| Crystal | Symmetry | System | Method | Volume [Å³/atom] | measured |
|---|---|---|---|---|---|
| Cl12 Cu5 Sb1 | C2/m | - | r2SCAN+rVV10 | 22.0 | - |
| CuPt-ordered InGaP2 | R3m | - | BEEF-vdW | 23.8 | - |
| Mn1 Nb2 S6 Ta1 | P-3m1 | - | r2SCAN+rVV10 | 19.1 | - |
| α-quartz silicon(IV) oxide | P3221 | - | MACE-MPA-0 (machine-learned potential) | 13.4 | volume = 12.56 Å³/atom (298 K, diffraction) |
| As2 S1 Sc3 | P-3m1 | - | GGA-PBEsol | 18.9 | - |
| diarsenic triselenide | C2/m | - | rev-vdW-DF2 | 23.8 | volume = 23.13 Å³/atom (diffraction) |
| Cu3 Li1 | Pm-3m | - | r²SCAN | 11.5 | - |
| Hf7 N6 Pt2 | P-3m1 | - | r²SCAN | 12.9 | - |
| TiCoPtGa | I-4m2 | at 8 GPa | BLYP | 13.9 | - |
| C3 Ce2 Ni5 | P4/mbm | - | r²SCAN | 13.4 | - |
| Ge3 Mg4 N8 Si1 | P-4 | - | GGA-PBEsol | 11.5 | - |
| Ag1 Sc1 Sn1 | F-43m | - | r²SCAN | 22.7 | Ag1 Sc1 Sn1 (P-62m): volume = 20.94 Å³/atom (293 K, diffraction) |
| Au1 Nb2 Sn1 | I4/mmm | - | r²SCAN | 18.3 | - |
| LaAl | Cmcm | - | r²SCAN | 26.6 | - |
| Sr2PdSn6 | P-3m1 | - | r²SCAN | 27.0 | - |
| U2OsC2 | I4/mmm | +3.6% biaxial strain in the (001) plane | DFT-LDA | 14.9 | - |
| Cu2 Fe1 I4 | I-42m | - | r2SCAN+U+rVV10 | 30.8 | - |
| TaNbPd3 | P4mm | - | GGA-PBEsol | 15.8 | - |
| C14 NbMn2 | - | - | PET-OMat (a learned potential that was trained on PBE), at its own relaxed structure and not DFT's | 13.2 | - |
| Bi2 Sb1 Y3 | P-3m1 | - | MACE-MPA-0 (machine-learned potential) | 31.3 | - |
| Au1 Cu3 Sn4 Sr2 | P-4m2 | - | r²SCAN | 22.8 | - |
| Al4 Ti3 | I4/mmm | - | BEEF-vdW | 16.3 | - |
| In1 Mo3 Te3 | P63/m | - | r2SCAN+rVV10 | 25.3 | - |
| Ni1.5Zn1.5V2O8 | Cmce | random alloy | r2SCAN+U | 10.9 | - |